Cs2PoI6 (Fm-3m, cubic); r²SCAN+rVV10; density 5.01 g/cm^3; energy above the lowest-energy combination of other phases -84 meV atom⁻¹; atomization energy per atom 2.43 eV/atom
SnP2S6 (R3, rhombohedral), atomically thin sheet, 2 monolayers; PET-OMat-S+D3(BJ) (machine-learned potential); energy of cleavage 0.29 J m⁻²
face-centered cubic iridium, +3.6% uniaxial strain parallel to [001]; GGA-PBEsol; resistivity–mean free path product in the basal plane 3.850 10⁻¹⁶ Ω m²; out-of-plane (c-axis) ρλ product 3.487 10⁻¹⁶ Ω m²; ΔE vs. the undeformed cell 27.83 meV atom⁻¹; axial stress under uniaxial loading (tensile positive) 17.23 GPa
HgPbF6 (R-3, rhombohedral); r²SCAN; density 6.74 g/cm^3; energy above the lowest-energy combination of other phases -11 meV atom⁻¹; atomization energy per atom 2.97 eV/atom
Tl2HfBr6 (Fm-3m); r²SCAN+rVV10; net spin moment 0.00 μB per atom
3C-silicon carbide, -1% uniaxial strain parallel to [110]; Vashishta (force field); ΔE vs. the undeformed cell 1.098 meV atom⁻¹; axial stress under uniaxial loading (tensile positive) -3.407 GPa
ScLiTe2 (R-3m, rhombohedral); r²SCAN+rVV10; mean atomic volume 25.8 Å³ per atom
Cs4Cl3F (Pm-3m, cubic); GGA-PBEsol; formation enthalpy -2.12 eV/atom
ScCl3 (P63/mcm); r²SCAN; density 2.15 g/cm^3; energy above the lowest-energy combination of other phases 74 meV atom⁻¹; vs experiment: ScCl3 (R-3): density 2.4 g/cm³ (298 K)
Au2IBr (C2/m, monoclinic); r²SCAN+D4; density 8.00 g/cm^3; energy above the lowest-energy combination of other phases 28 meV atom⁻¹
CsFe2O3(OH) (P21); GGA-PBE; formation enthalpy -1.15 eV/atom
Co17Y2C (C2/m, monoclinic); r²SCAN; density 8.09 g/cm^3; energy above the lowest-energy combination of other phases 48 meV atom⁻¹; atomization energy per atom 4.85 eV/atom; N(EF) 0.78 per eV per atom
zirconium silicon telluride (ZrSiTe) (P4/nmm, tetragonal); GGA-PBEsol; lowest zone-centre optic mode frequency (negative when imaginary) 84.99 cm^-1
zincblende boron phosphide (F-43m, cubic), at p = 6 GPa; GGA-PBEsol; hole effective mass mh* harmonically averaged over directions 0.278 m₀
Na4BrF3 (Pm-3m); GGA-PBEsol; bulk elastic modulus 33 GPa
LiH2N (C2, monoclinic), point defect Zn_Li (4-fold site), substituted fraction x = 1/8; optB88-vdW; calculated largest energy gap near the Fermi level 2.682 eV; calculated E_gap (HOMO-LUMO) 0.000 eV
AlB2N2P (I-4m2); GGA-PBE; mean atomic volume 9.5 Å³ per atom
CoMgO2 (C2/m, monoclinic); r²SCAN; formation enthalpy -2.02 eV/atom
InMgCsSb2 (I-4m2, tetragonal); r²SCAN+rVV10; density 4.97 g/cm^3; atomization energy per atom 2.74 eV/atom
PdCsF6 (R-3, rhombohedral); r²SCAN; formation enthalpy -1.80 eV/atom
BeCuPt6 (Fm-3m, cubic); r²SCAN; density 18.20 g/cm^3; energy above the lowest-energy combination of other phases 88 meV atom⁻¹; atomization energy per atom 5.42 eV/atom; N(EF) 0.72 per eV per atom
cadmium zirconate (CdZrO3) (R3c, rhombohedral), temperature: 300; Boltzmann equation in PET-MAD, on a structure that the potential relaxed and DFT didn't; ratio of coherences' conductivity κC to total lattice thermal conductivity at 300 K (Boltzmann equation, machine-learned force field) 9 %; four-phonon scattering rate normalized to the total rate for heat-carrying phonons at 300 K (BTE with MLP force constants) 14 %; phonon MFP at 50% of cumulative κL at 300 K from the Boltzmann transport equation with an MLIP 29.2 nm
rocksalt strontium oxide (Fm-3m, cubic), at p = 3 GPa; PET-OMAD-S (machine-learned potential); mean atomic volume 16.3 Å³ per atom; vs experiment: SrO (Fm-3m) at ambient pressure: volume 17.19 Å³/atom (298 K, diffraction)
Lu3O4F (Cmc21, orthorhombic); r²SCAN; mean atomic volume 14.2 Å³ per atom